formula  space group  case  lab value  method  remark  result
Cu2HgGeTe4  No. 42  -  -  r2SCAN meta-GGA  -  calculated band gap 0.00 eV
B1 ZrC  -  Ca_{Zr}, 1 out of 16  -  HSE06 hybrid DFT  doubtful: it includes the strain energy of another functional's geometry  substitution energy 5.27 eV
amorphous tungsten-zirconium (75 at.% W and 25 at.% Zr)  -  -  -  r2SCAN meta-GGA  a learned potential made the glass; some cells are partly ordered  density ρ 14.8 g/cm^3
In3Ga5O12  Ia-3d  -  -  r2SCAN meta-GGA  -  conduction-band effective mass 0.23 m_e
HfTiMoO6  No. 102  -  -  r2SCAN+U  -  formation energy from the elements -3.03 eV per atom
Cs2MgVCl6  No. 164  -  -  r2SCAN+U+rVV10  -  formation energy from the elements -2.13 eV per atom
Sc3Pt2Ga3  No. 189  -  -  r2SCAN meta-GGA  -  perceptual lightness L* 81; CIELAB a* (+ red, − green) 2; CIE b* 7; chroma (C*ab) 8
Ba2TiS4  No. 11  P_{S}, 2e site (0.63, 0.25, 0.95)  -  r2SCAN+rVV10 with HSE06 band edges  -  FWHM at 300 K of the luminescence from electron capture by a centre of charge 0 0.44 eV
InGa6As7  R3m  -  -  PET-OMAD-S (machine-learned potential)  -  V/N 23.5 Å3/atom
La2Au3Al4Sb  No. 115  -  -  r2SCAN meta-GGA  -  reflectance at a wavelength of 450 nm 55 %; reflectance at a wavelength of 550 nm 54 %; reflectance at a wavelength of 633 nm 52 %; reflectance at a wavelength of 650 nm 52 %
C4H2P2OCl4  No. 113  -  -  r2SCAN+rVV10  -  C–H nearest-neighbor distance 1.08 Å; C–O nearest-neighbor distance 1.36 Å; C–P nearest-neighbor distance 1.80 Å; P–Cl nearest-neighbor distance 2.07 Å
Pb2SeBr2  No. 166  -  -  rVV10  without LO-TO splitting  ω_max(Γ) 137 cm-1
InNbO4  No. 30  CB electrons  -  r2SCAN + SOC  -  S at carrier concentration 1e+18 cm⁻³ and T = 900 K -838 μV K⁻¹; S at carrier concentration 1e+19 cm⁻³ and T = 900 K -640 μV K⁻¹; S at carrier concentration 1e+20 cm⁻³ and T = 900 K -441 μV K⁻¹; S at carrier concentration 1e+21 cm⁻³ and T = 900 K -242 μV K⁻¹
cubic PbTiO3  No. 221  -  PbTiO3 (tetragonal perovskite, P4mm): bulk modulus = 85.7 GPa (X-ray diffraction)  r2SCAN meta-GGA  -  bulk modulus K 193 GPa
Co2FeSi  No. 123  -  Co2FeSi (Fm-3m): saturation moment per atom = 1.48 μB (1.8 K, SQUID magnetometry)  BEEF-vdW  -  net magnetization 1.09 μB per atom
SrYZn2Ga2  No. 164  -  -  r2SCAN meta-GGA  -  Zn–Ga nearest-neighbor distance 2.57 Å; Y–Zn nearest-neighbor distance 3.02 Å; Sr–Ga nearest-neighbor distance 3.44 Å
Nb2B3  No. 63  (010) surface, terminated by Nb over B  -  r2SCAN meta-GGA  -  tensile surface stress τ averaged over in-plane directions 5.2 N/m
Ti3B3N  No. 63  -  -  r2SCAN+rVV10  -  V/N 9.4 Å3/atom
ThCu2Sn2  No. 129  -  -  r2SCAN meta-GGA  -  absorption cross section per unit volume of a small sphere in water from 400 to 700 nm 14 μm²/μm³; absorption cross section per unit volume of a small sphere in water from 700 to 1350 nm 4.8 μm²/μm³
Sr2YS3  No. 164  -  -  r2SCAN meta-GGA  -  product of resistivity and electron mean free path along the least favourable axis 133 ×10⁻¹⁶ Ω m²
Mn2CuAl  No. 123  -  -  r2SCAN meta-GGA  -  shear modulus of elasticity 65 GPa; Young's modulus E 160 GPa
Zr2WAl  P4/mmm  on the lattice of Ti2WAl  -  r2SCAN meta-GGA  -  second-order elastic constant C13 190.9 GPa; second-order elastic constant C33 304.6 GPa; second-order elastic constant C44 99.43 GPa; Voigt-Reuss-Hill Poisson ratio ν_VRH 0.342; speed of sound (longitudinal, polycrystalline) 5.914 km/s; polycrystalline transverse sound velocity 2.898 km/s
MgPaF6  I4/m  -  -  r2SCAN meta-GGA  -  energy above the hull (EAH) 32 meV atom⁻¹; cohesive energy per atom 5.66 eV per atom; density ρ 4.29 g/cm^3; spin-orbit-corrected formation energy per atom -3.992 eV per atom
C7H7LaN2O8  P-1  electrons  -  r2SCAN + SOC  The electrons are so heavy that they may hop rather than move in bands, which the calculation assumes  peak τ-scaled power factor σS²/τ at 300 K 4.9 ×10¹⁰ W/(m K² s); peak τ-scaled power factor σS²/τ at 600 K 4.5 ×10¹⁰ W/(m K² s); peak τ-scaled power factor σS²/τ at 900 K 3.6 ×10¹⁰ W/(m K² s)
Sr4MgTi3O12  No. 229  -  -  r2SCAN meta-GGA  -  absorption cross section per unit volume of a small sphere in water from 400 to 700 nm 0.84 μm²/μm³; absorption cross section per unit volume of a small sphere in water from 700 to 1350 nm 13 μm²/μm³
ZrBr  No. 166  -  -  r2SCAN+rVV10  -  formation energy from the elements -1.18 eV per atom
RbPbVO4  No. 11  -  -  r2SCAN meta-GGA  -  energy above the hull (EAH) 11 meV atom⁻¹; cohesive energy per atom 5.00 eV per atom; density ρ 4.94 g/cm^3; spin-orbit-corrected formation energy per atom -2.154 eV per atom
Al7As4Sb3  No. 146  +1.6% axial strain in the [0001] direction  -  HSE06 hybrid DFT  -  V/N 25.7 Å3/atom
Hf2Cu3Ga  No. 69  -  -  r2SCAN meta-GGA  -  product of resistivity and electron mean free path along the least favourable axis 18.7 ×10⁻¹⁶ Ω m²
AgZn8Ga2  No. 12  -  -  r2SCAN meta-GGA  -  product of resistivity and electron mean free path along the least favourable axis 20.9 ×10⁻¹⁶ Ω m²
RbLuIn2I6  No. 146  -  -  r2SCAN meta-GGA  -  lowest optical-branch frequency at the BZ center (negative for an imaginary mode) 25.75 cm-1
Y4Bi2SbAs  P2/m  -  -  r2SCAN+rVV10  -  elastic constant C11 119 GPa; elastic constant C12 33.9 GPa; elastic constant C13 47.3 GPa; elastic constant C22 118 GPa; elastic constant C23 47.4 GPa; elastic constant C33 106 GPa